Computed values

Formula, Space group, Case, experimental value, Functional, Volume [Å³/atom]
Na₈Ni₃Ga₄, "P4/nmm, no. 129", -, -, r2SCAN+rVV10, 25.8
Zr₅GaSb₂, "I4/mcm, no. 140", -, -, GGA-PBE, 21.5
metallic lead, "Fm3̄m, no. 225", -, volume = 30.33 Å³/atom (diffraction), r²SCAN, 31.0
RbBi, "Pmma, no. 51", -, -, vdW-DF-cx, 37.5
KBeSb, "P6₃/mmc, no. 194", -, -, r2SCAN+rVV10, 27.2
ScCmO3, Pnma, -, -, r²SCAN, 12.8
3R-calcium disilicide, "R3̄m, no. 166", uniaxially strained by +2.4% along [11̄00], unstrained CaSi2 (P-3m1): volume = 22.25 Å³/atom (diffraction), GGA-PBEsol, 22.2
Si₃O₅(OH)₂, "C2, no. 5", -, -, r2SCAN+rVV10, 11.6
MgRh4Ir4, I4/mmm, -, -, GGA-PBEsol, 13.9
BaY₂Se₄, "P2/m, no. 10", -, -, HSEsol, 31.4
NbIn, "P4/nmm, no. 129", -, -, r²SCAN, 20.2
C15 TaV₂, -, (001) in-plane biaxial strain of +3%, unstrained TaV2 (Fd-3m): volume = 15.29 Å³/atom (diffraction), LDA, 14.6